{"compound": "GaSb/Al0.3125Ga0.6875As0.0625Sb0.9375 on GaSb(110)", "method": "HSE06 with spin–orbit coupling", "ΔEc (Al₀.₃₁₂₅Ga₀.₆₈₇₅As₀.₀₆₂₅Sb₀.₉₃₇₅ relative to GaSb) [eV]": 0.178, "ΔEv (GaSb relative to Al₀.₃₁₂₅Ga₀.₆₈₇₅As₀.₀₆₂₅Sb₀.₉₃₇₅) [eV]": 0.167, "calculated band gap Eg of GaSb [eV]": 0.593, "calculated band gap Eg of Al₀.₃₁₂₅Ga₀.₆₈₇₅As₀.₀₆₂₅Sb₀.₉₃₇₅ [eV]": 0.939}
{"compound": "orthorhombic yttrium rhodium arsenide YRh₅As₂", "space_group": "Immm, No. 71", "method": "r2SCAN meta-GGA", "V/N [Å3/atom]": 16.2}
{"compound": "Ca2CuCoN2", "space_group": "Pmmm", "system": "at 600 K", "method": "r2SCAN meta-GGA", "percentage ratio of third-order to harmonic forces under classical thermal sampling": 25, "four-phonon percentage of the total scattering rate of heat-carrying phonons": 19, "100 × κC/(κP + κC)": 4}
{"compound": "1T-hafnium(IV) sulfide", "method": "r2SCAN+rVV10", "remark": "without LO-TO splitting", "top zone-centre optical mode [1/cm]": 335, "observed": "highest zone-centre phonon 340.2 cm⁻¹ (1T, 300 K, Raman scattering)"}
{"compound": "CaTeF6", "space_group": "Fm-3m", "method": "r2SCAN meta-GGA", "calcium electric field gradient (Vzz) [×10²¹ V/m²]": 0.00, "tellurium electric field gradient (Vzz) [×10²¹ V/m²]": 0.00, "fluorine electric field gradient (Vzz) [×10²¹ V/m²]": 10.1, "F-site field-gradient asymmetry parameter": 0.00}
{"compound": "rhombohedral InSbO₃", "space_group": "R3̄, No. 148", "system": "sheet, 1L", "method": "MS0", "hole effective mass mh* harmonically averaged over directions [m₀]": 1.867}
{"compound": "1:2 ordered perovskite barium magnesium niobium oxide", "system": "Vac_Nb defect", "method": "r2SCAN with HSE06 band edges", "number of unpaired electrons per defect of charge +3": 2, "number of unpaired electrons per defect of charge +1": 0.00, "number of unpaired electrons per defect of charge 0": 1, "number of unpaired electrons per defect of charge -1": 0.00, "number of unpaired electrons per defect of charge -5": 0.00}
{"compound": "BiGeTe3", "space_group": "C2/m", "system": "at 300 K", "method": "r2SCAN+rVV10", "lattice component of thermal conductivity (κl) [W/m·K]": 1.1, "isotopically pure κph [W/m·K]": 1.1, "lattice contribution to the thermal conductivity with 100 nm grains [W/m·K]": 0.96, "phononic thermal diffusivity [mm²/s]": 0.87, "CV [MJ/(m³ K)]": 1.27, "heat-capacity-weighted relative anharmonic linewidth (% of phonon frequency)": 4.1}